Calculated properties

compound; symmetry; case; functional; remark; result; experiment
NiAgCu2; P4/mmm; -; DFT (PBE); doubtful: it includes the strain energy of another functional's geometry; formation energy 0.16 eV/atom; -
MgBeSe2; P3m1; -; PET-MAD-S 1.6 (machine-learned potential); -; V/N 21.6 A^3/atom; -
ScSbSe2Te; R3m; -; SCAN; -; orientationally averaged effective hole mass (harmonic average) 0.172 m₀; -
NaBaNiGe; #63; compare: mixture; BEEF-vdW; -; "energy of formation ΔEf at the BEEF-vdW level -0.341 eV/atom; Bayesian error estimate for the energy of formation (BEEF-vdW) 0.062 eV/atom; ensemble uncertainty of the reaction energy for formation from the competing phases 35 meV per atom; ensemble fraction with E < E(competing-phase mixture) 12 %"; -
WC-type niobium nitride; #187; (11-20) in-plane biaxial strain of +2%; PET-OMAD-S (machine-learned potential); -; lowest zone-center optical phonon frequency (negative if imaginary) 471.1 1/cm; -
WMoN₂; #146; (11-20) in-plane biaxial strain of -1.2%; DFT (PBEsol); -; theoretical energy band gap 0.00 eV; -
Cs₃GaWO₆; #1; -; HSE06 hybrid DFT; -; theoretical energy band gap 4.99 eV; -
Ni₃Sc₂S₂; #166; -; MACE-MPA-0 (machine-learned potential); -; formation energy -0.75 eV/atom; -
MoRe₂Te₄; #2; -; DFT (PBE); -; "density ρ 8.92 g/cm^3; atomisation energy per atom 4.70 eV/atom"; -
Cs₂Sn₂Ge₂O₇; #164; -; r2SCAN meta-GGA; -; formation energy -1.81 eV/atom; -
tetragonal silver iodide; #129; -; r²SCAN+rVV10; -; formation energy -0.27 eV/atom; AgI (ZnS type): formation enthalpy = -61.9 kJ/mol
FeSi-type PdAl; -; -; DFT (PBEsol); -; V/N 14.3 A^3/atom; -
LiLu₃O₅; #5; -; HSE06 hybrid DFT; -; magnetic moment per atom 0.00 μ_B/atom; -
Mg₃SiN; #221; -; r²SCAN+rVV10; -; V/N 15.0 A^3/atom; -
sulfur diiodide (SI₂); #102; -; r²SCANh; -; theoretical energy band gap 1.14 eV; -
KNa3WO5; C2/m; -; DFT (PBE); -; V/N 15.3 A^3/atom; volume = 15.13 Å³/atom (diffraction)